Simulation summary

Calculations on CsMg3ZnPAs2 (Pmm2) with PET-OMat-S+D3(BJ) (machine-learned potential) yield a V/N of 24.3 A^3/atom. Calculations on SrIrRhB₂ (I4̄m2) with GGA-PBEsol yield a V/N of 15.8 A^3/atom. Calculations on Nb₂V₂Pt (Pm) (Pm order with 55% unlike pairs) with GGA-PBEsol yield a V/N of 15.2 A^3/atom. With r2SCAN meta-GGA, we obtain for Mg₂Zn₂Ga₃ (C2/m) a V/N of 17.8 A^3/atom. With r2SCAN+rVV10, we obtain for GeSiN₂S (Pca2₁) a V/N of 15.1 A^3/atom. Calculations on Th2PO2 (P-3m1) with GGA-PBEsol yield a V/N of 18.3 A^3/atom. Calculations on La₂AlRhO₆ (Fm3̄m) with r2SCAN meta-GGA yield a V/N of 11.5 A^3/atom. Calculations on Zr3Cu (P4/mmm) with r2SCAN meta-GGA yield a V/N of 20.2 A^3/atom. In the lab, unstrained MoIr (Pmma) shows a volume of 14.64 Å³/atom (diffraction). With r2SCAN meta-GGA, we obtain for B19 MoIr (+2% biaxial strain in the (001) plane) a V/N of 15.1 A^3/atom. Calculations on Er₂O₂Te (I4/mmm) with r2SCAN meta-GGA yield a V/N of 18.5 A^3/atom. With r2SCAN+rVV10, we obtain for RaMnS₂ (Cmcm) a V/N of 26.2 A^3/atom. Calculations on LiNiAsO4 (P2/c) with r2SCAN+U yield a V/N of 9.5 A^3/atom. With r2SCAN meta-GGA, we obtain for NiPdSi₂ (P2₁/m) a V/N of 13.4 A^3/atom. With r2SCAN meta-GGA, we obtain for ordered Hf₀.₅Zr₀.₅N (R3̄m) a V/N of 11.8 A^3/atom. Calculations on BaRh₂GeP (I4mm) with HSE06 hybrid DFT yield a V/N of 20.6 A^3/atom. With r2SCAN+D3(BJ)+SOC, we obtain for Bi₂O₂S (Pnnm) a V/N of 17.8 A^3/atom. With optPBE-vdW, we obtain for CaCdZn3Se5 (Imm2) a V/N of 27.3 A^3/atom. With MS2, we obtain for LaAgZn₂ (F4̄3m) a V/N of 20.4 A^3/atom. Calculations on MgGa₂Se₄ (P4̄2m) with r2SCAN+rVV10 yield a V/N of 25.0 A^3/atom. Calculations on Ca₂Sn₃O₈ (C2/m) with optB88-vdW yield a V/N of 14.4 A^3/atom. With SCAN, we obtain for Hf₂Au₂InGa (R3m) (1 + 1 superlattice) a V/N of 20.6 A^3/atom. Calculations on Cs₃AgBr₂ (I4/mmm) with r2SCAN meta-GGA yield a V/N of 50.6 A^3/atom. Calculations on ScZnIn (P6₃mc) with r2SCAN meta-GGA yield a V/N of 20.1 A^3/atom. Calculations on Sn2PtSe6 (C2/m) with r2SCAN+rVV10 yield a V/N of 24.8 A^3/atom.